- tetragonal BaSrB4C4 [I422]: HSE06 computed band-gap energy 0.64 eV
- hexagonal ordered Hf0.75Zr0.25N [P-6m2]: PBEsol cell volume per atom 11.5 Å^3/atom
- rhombohedral ordered Ga0.5Al0.5N [R3m], +1.6% biaxial strain in the (0001) plane: PBEsol polycrystalline longitudinal sound velocity 8.352 km/s, transverse sound velocity vt of the polycrystalline aggregate 4.882 km/s, θD from the mean sound velocity 719.9 K
- zinc-blende BP [F-43m], -2.4% uniaxial strain along [111]: GFN1-xTB (tight binding) cell volume per atom 11.8 Å^3/atom [measured: unstrained BP (F-43m): volume 11.77 Å³/atom (diffraction)]
- Sr3Cu2Fe2O5S2 [I4/mmm], element: Fe: PBEsol+U+V (U and V by linear response) largest atomic magnetic moment from PBEsol+U+V 3.67 μ_B
- matlockite-type BaFI [P4/nmm]: PBEsol incompressibility 34 GPa [measured: bulk modulus 47 GPa]
- rhombohedral Bi2SSeTe [R3m], 2D sheet, 2 layers: PBE+D3(BJ) energy of cleavage 0.45 J/m^2
- tetragonal TiCl2F [P4_2/mmc]: r2SCAN+rVV10 (remark: the magnetic order is undecided) maximum on-site magnetic moment 0.66 μ_B, Js 0.00 T, energy of the lowest non-ferromagnetic order relative to the ferromagnetic state -0.1 meV per magnetic atom